Computed values

* Zr2MoCu (Fm-3m): r2SCAN intrinsic resistivity at 300 K 19.7 μΩ·cm
* LaCoGe3 (I4mm, #107): r2SCAN intrinsic resistivity at 300 K 26.0 μΩ·cm
* NbW5 (Cmmm, #65): PBEsol + SOC intrinsic resistivity at 300 K 5.0 μΩ·cm
* Ti2Ru4NiAl3 (P4mm, #99): PBEsol intrinsic resistivity at 300 K 22.7 μΩ·cm
* TiTa5Ir2 (P-4m2, #115): r2SCAN intrinsic resistivity at 300 K 24.0 μΩ·cm
* CaSrAgGa (F-43m): PBEsol intrinsic resistivity at 300 K 28.8 μΩ·cm
* LaCuAl3 (I4mm): r2SCAN intrinsic resistivity at 300 K 14.2 μΩ·cm
* Ba2PdPtIn4 (Amm2): r2SCAN intrinsic resistivity at 300 K 31.0 μΩ·cm
* ScAlSi (I4/mmm, #139), in the ScAlGe lattice: r2SCAN intrinsic resistivity at 300 K 23.5 μΩ·cm
* Mg2Tl (P-62m, #189): PBEsol + SOC intrinsic resistivity at 300 K 22.0 μΩ·cm
* ZrSiS (P4/nmm): r2SCAN intrinsic resistivity at 300 K 19.0 μΩ·cm; vs experimental value: resistivity 15 μΩ cm (tetragonal layered, single crystal, in the basal plane, 300 K, electrical transport)
* ZrMoN2 (P312, #149), in the TiMoN2 lattice: PBEsol intrinsic resistivity at 300 K 35.5 μΩ·cm
* Sc5SeS4 (R-3m, #166): r2SCAN intrinsic resistivity at 300 K 48.6 μΩ·cm
* LaOsSi3 (I4mm, #107): PBEsol + SOC intrinsic resistivity at 300 K 31.0 μΩ·cm
* FeNi3 (C2/m): PBEsol intrinsic resistivity at 300 K 2.3 μΩ·cm
* TmTl3 (Pm-3m): r2SCAN intrinsic resistivity at 300 K 17.0 μΩ·cm
* ScNiSi3 (Cmmm, #65): r2SCAN intrinsic resistivity at 300 K 24.0 μΩ·cm
* Zr10Ga6N (P-31m): r2SCAN intrinsic resistivity at 300 K 170.0 μΩ·cm
* Mo2N (Pmmn, #59): r2SCAN intrinsic resistivity at 300 K 26.0 μΩ·cm
* CaAl3Ge (Cm, #8), in the CaGa3Ge lattice: r2SCAN intrinsic resistivity at 300 K 33.0 μΩ·cm
* BaZnSn (P63/mmc, #194): PBEsol + SOC intrinsic resistivity at 300 K 72.0 μΩ·cm
* EuGe2-type BaSi2, biaxial ε_∥ = +1.5%, (0001) plane: r2SCAN intrinsic resistivity at 300 K 34.5 μΩ·cm
* Ta4N5 (I4/m, #87): PBEsol + SOC intrinsic resistivity at 300 K 37.0 μΩ·cm
* full-Heusler NbRu2Ga, in the NbRu2Al lattice: PBEsol (remark: doubtful) intrinsic resistivity at 300 K 26.0 μΩ·cm